First-principles data

NaK3N4I2 [Cm] by r²SCAN -> lowest Γ-point phonon frequency excluding acoustic modes (imaginary reported as negative) 34.69 cm-1
InTi4 [Immm] by r²SCAN (remark: metallic, and in good metals electrons carry most of the heat) -> ratio of bulk to shear moduli (K/G) 2.41, longitudinal wave velocity 5.46 km/s, transverse acoustic velocity 2.82 km/s, mean sound speed 3.16 km/s, θD 357 K, minimum lattice contribution to the thermal conductivity 0.89 W/(m·K)
PaLa3Cs4Se8 [R-3m] by r2SCAN+rVV10 -> density of states at the Fermi level 0.40 per eV per atom
ZnSb4(NH3)6S7 [P-1] by r2SCAN+D4 -> mean atomic volume 13.9 Å³ per atom
Au4Sc2YSi4 [Immm] by r²SCAN -> unscreened plasma energy of the conduction electrons 2.78 eV, unscreened plasma energy (minimum over polarisation directions) 1.96 eV, lowest plasmon frequency 15.45 eV, solar energy absorption of an opaque layer 48 %, visible transmittance T_vis at a film thickness of 10 nm 20 %, width of the photon-energy range with hyperbolic dispersion 0.00 eV
RhCo8 [I4/mmm], isolated Cu impurity by r²SCAN -> enthalpy of solution of Cu 0.31 eV, solution energy of Cu at the solubility limit 0.31 eV, ΔV per Cu atom -3.4 Å^3, enthalpy of solution at saturation relative to that from the pure element 0.00 eV
SnMgNa2 [P63/mmc], temperature: 600, bands: hse06, carriers: holes, doping: 19 by strained cells' levels (r2SCAN, without spin-orbit coupling) -> DP constant for holes 1.8 eV
Bi2Zr6As [P-62m] by r²SCAN -> mean atomic volume 22.6 Å³ per atom
Y4Ba3O9 [R3], ε_biax = +1% in the (10-10) plane by PBEsol -> calculated minimum direct band gap 3.397 eV; vs observed: unstrained Y4Ba3O9 (R3): band gap = 5.59 eV (powder, diffuse reflectance)
(0001)-oriented magnesium hexafluorogermanate surface [R-3], outermost layer half a plane of Mg, subsurface 3 F, from the bulk band edges by HSE06 -> surface electron affinity χ 4.10 eV
Pa2CoCeO8 [P2/m] by r2SCAN+U shifted to the HSE06 gap -> E_onset (direct absorption, α = 1/μm) 2.94 eV, calculated absorption threshold measured from the band-gap energy 0.01 eV, E_onset (direct absorption, α = 10/μm) 3.99 eV, direct absorption coefficient at 589 nm 0.00 per μm, ideal solar cell efficiency for a 0.5 μm thick absorber with direct absorption only 4.5 %
CdZn2Y2 [P4/mbm], in the Y2Zn2In lattice by r²SCAN -> nearest-neighbor distance averaged over all atoms 2.786 Å, average of the 4 shortest interatomic distances from the Cd site 2.859 Å
TiMn2F8 [C2/m] by r2SCAN+U shifted to the HSE06 gap -> E_onset (direct absorption, α = 1/μm) 3.72 eV, calculated absorption threshold measured from the band-gap energy 0.03 eV, E_onset (direct absorption, α = 10/μm) 4.00 eV, direct absorption coefficient at 589 nm 0.00 per μm, ideal solar cell efficiency for a 0.5 μm thick absorber with direct absorption only 0.4 %
CuAu-ordered GaAlAs2 [P-4m2], Si on Al's site, in the growth that favours it most by r2SCAN with HSE06 band edges -> defect formation energy ΔHD,q (q = +1, EF = EV) -0.57 eV, defect formation energy ΔHD,q (q = 0, EF = EV) 1.25 eV, defect formation energy ΔHD,q (q = -1, EF = EV) 3.40 eV
Ce3Pb3Sn4 [Cmmm] by r²SCAN -> Ce 5d PDOS at EF (states/eV/Ce atom) 0.36, Ce 4f PDOS at EF (states/eV/Ce atom) 0.61, Pb 6s PDOS at EF (states/eV/Pb atom) 0.045, Pb 6p PDOS at EF (states/eV/Pb atom) 0.34, Sn 5s PDOS at EF (states/eV/Sn atom) 0.036, Sn 5p PDOS at EF (states/eV/Sn atom) 0.30
RuMn4W5 [P4/mmm] by r²SCAN (remark: the magnetic order is undecided) -> maximum atomic magnetic moment μ_max 2.71 μB, magnetization 0.00 T, unsigned degree of spin polarisation at EF 0.00 %, FM stabilisation energy against the most favourable competing order -3 meV per magnetic atom
Pm-3m MgAg(111) on R-3c Al2O3(0001) by r2SCAN+rVV10 (remark: this method failed a lab check: work of separation) -> separation work 2.38 J/m^2
Zn2Ge2As3P [C2] by r²SCAN -> C11 134 GPa, C12 51.7 GPa, C13 34.0 GPa, C22 117 GPa, C23 51.6 GPa, C33 134 GPa
Tl2CeScSe4 [P2/m] by r2SCAN+rVV10 -> hull distance 27 meV per atom, E_coh per atom 4.50 eV per atom, density 6.67 g/cm³
Cu2BaGeTe4 [P3121], temperature: 300 by r2SCAN+rVV10 -> maximum directional lattice thermal conductivity at 300 K from the Boltzmann transport equation with r2SCAN 1.05 W/(m·K), Tr(κL)/3 of the isotopically pure material at 300 K (BTE, r2SCAN functional) 1.04 W/(m·K), 4-phonon to total scattering rate ratio for heat-carrying modes (phonon BTE, r2SCAN, 300 K) 9.2 %, phonon mean free path at 50% cumulative lattice thermal conductivity at 300 K (BTE, r2SCAN) 49.5 nm, BTE-calculated LTC along the a axis at 300 K using r2SCAN 1.03 W/(m·K), κph(300 K) parallel to b from the Peierls–Boltzmann equation at the r²SCAN level 1.03 W/(m·K)
Zr2ON2 [I4/mmm] by r²SCAN -> mean atomic volume 17.8 Å³ per atom
Os4Sr7O19 [C2/m], T = 300 K by r²SCAN -> phonon thermal conductivity 1.8 W/(m·K), isotopically pure lattice thermal conductivity 1.8 W/(m·K), lattice thermal conductivity of a polycrystal with 100 nm grains 1.5 W/(m·K), phonon thermal diffusivity Dph 0.70 mm²/s, isochoric volumetric heat capacity 2.56 MJ/(m³ K), heat-capacity-weighted mean anharmonic linewidth relative to frequency (%) 3.0
PdNiCaO4 [Imma] by r2SCAN+U shifted to the HSE06 gap -> refractive index na at 589 nm 2.34, refractive index along the b axis at 589 nm 2.58, refractive index along the c axis at 589 nm 2.58
RuPbCl6 [C2/m] by r2SCAN+rVV10 shifted to the HSE06 gap -> refractive index along the b axis at 589 nm 2.23, n(589 nm) nearly ⊥ bc 2.31, refractive index at 589 nm at 8° to the c axis 3.02